First-principles data

Pb2 Te3 (R$\bar{3}$m, No. 166)
functional: PBEsol+SOC
density of states N(E) averaged over approximately E$_F$ ± 0.2 eV: 0.783 states/eV per atom

C3H3O3F4 (C2/c)
functional: r2SCAN+rVV10
mean atomic volume: 10.1 Å³/atom
measured: volume = 11.06 Å³/atom (293 K, diffraction)

Ge7 Si4 Sn1 (Pm, No. 6), neutral Si antisite on the Ge site ($\mathrm{Si_{Ge}}$) (site 1 of 7), 24-site supercell
functional: DFT-r2SCAN
avg. 1NN radial relaxation around the defect (+ outward, − inward): -0.032 Å
largest atomic shift in the host crystal: 0.039 Å

Cu4 Si4 Tm3 (Immm, No. 71)
functional: DFT-r2SCAN
Tm 5d PDOS at E$_F$ (states/eV/Tm atom): 0.33
Cu 3d PDOS at E$_F$ (states/eV/Cu atom): 0.083
Si 3p PDOS at E$_F$ (states/eV/Si atom): 0.16

Pd$_7$Se$_2$(001) with a Sn(100) overlayer
functional: r2SCAN+rVV10
separation work: 2.27 J/m^2
minimum atom–atom distance between film and substrate: 2.57 Å
work function of Sn minus that of Pd$_7$Se$_2$: -0.820 eV

Ru2 Te2 Y5 (Cmcm, No. 63)
functional: r2SCAN+rVV10
zz component of the Te electric-field-gradient tensor in its principal axis system: 5.54 ×10²¹ V/m²
(V$_{xx}$ − V$_{yy}$)/V$_{zz}$ at the Te site: 0.73

Ce1 K2 Se4 Tl1 (P2/m, No. 10)
functional: r2SCAN+rVV10
number of 4f electrons per cerium atom in filled states: 1.1
occupied Ce 4f band centre relative to E$_F$: -0.54 eV
number of 4p electrons per selenium atom in filled states: 4.7
occupied Se 4p band centre relative to E$_F$: -2.15 eV

Sc3 Si1 Te2(131) surface (C2/m, No. 12)
functional: r2SCAN+rVV10
electron work function: 3.70 eV

Fe2 Mn5(001) surface (C2/c, No. 15), 9.4 Å thick film
functional: DFT-PBEsol
remark: doubtful
magnetic moment: 0.18 μB per atom

F6 Pd1 Rh1 Tl1 (P312, No. 149)
functional: DFT-r2SCAN
AFM ordering temperature (T$_N$): 3.6 K
magnetic transition temperature from mean-field theory (MFT): 4.6 K
Weiss constant θ: -0.83 K
energy span of the magnon dispersion: 1.4 meV
maximum spin wave speed c$_{max}$: 0.64 km s⁻¹
slowest magnon speed: 0.44 km s⁻¹

Bi2 C1 Sb1 Sc5 (P4/mmm, No. 123)
functional: DFT-r2SCAN
heat of formation: -0.87 eV atom⁻¹

Ir1 La2 Zn3 (Cm, No. 8)
functional: DFT-r2SCAN
La 5d PDOS at E$_F$ (states/eV/La atom): 0.86
La 4f PDOS at E$_F$ (states/eV/La atom): 0.10
Ir 5d PDOS at E$_F$ (states/eV/Ir atom): 0.36
Zn 3d PDOS at E$_F$ (states/eV/Zn atom): 0.009